DFT results

## TaTeSe (P63mc)
rev-vdW-DF2 results
density: 8.70 g/cm³
energy relative to the most stable decomposition products: 34 meV atom⁻¹
electronic density of states at the Fermi level N(E_F): 0.99 per eV per atom

## cubic ordered K₀.₅Na₀.₅C (#198)
r2SCAN meta-GGA results
density: 1.59 g/cm³
energy relative to the most stable decomposition products: 226 meV atom⁻¹
E_coh per atom: 4.09 eV per atom

## D022 NbPd₃ (#139)
DFT (PBEsol) results
B_0: 229 GPa

## cubic lithium antimonide (Li₃Sb) (#225), ε_[111] = -0.75%, uniaxial
r2SCAN meta-GGA results
ΔE vs. the undeformed cell: 0.461 meV atom⁻¹
uniaxial stress (tension positive): -0.808 GPa

## tetragonal K₂NiCl₅ (potassium nickel chloride) (#123)
r²SCAN+U+rVV10 results
density: 2.47 g/cm³
energy relative to the most stable decomposition products: 78 meV atom⁻¹

## orthorhombic SrAgO₂ (strontium silver oxide) (#63)
r2SCAN meta-GGA results
E_f: -1.59 eV per atom

## K4NaCl5 (R-3m), (11-20) surface, 8.8 Å film
DFT (PBE) results
calculated lowest direct bandgap: 4.335 eV

## tetragonal NaW₂O₆ (sodium tungsten oxide) (#123)
r2SCAN meta-GGA results
mean atomic volume: 12.5 Å^3/atom

## gray tin (tin)
DFT (PBEsol) results
mean atomic volume: 35.0 Å^3/atom
experiment: volume = 34.19 Å³/atom (diffraction)

## tetragonal LiMg₂P₂ (lithium magnesium phosphide) (#139)
r2SCAN meta-GGA results
ρλ product along [001]: 17.50 10⁻¹⁶ Ω m²

## triclinic ZnGe₂P₂ (#1)
r2SCAN meta-GGA results
density: 4.41 g/cm³
E_coh per atom: 3.40 eV per atom

## orthorhombic K₂LiCu₂S₃ (potassium lithium copper sulfide) (#38)
r2SCAN meta-GGA results
net magnetic moment μ: 0.00 μB/atom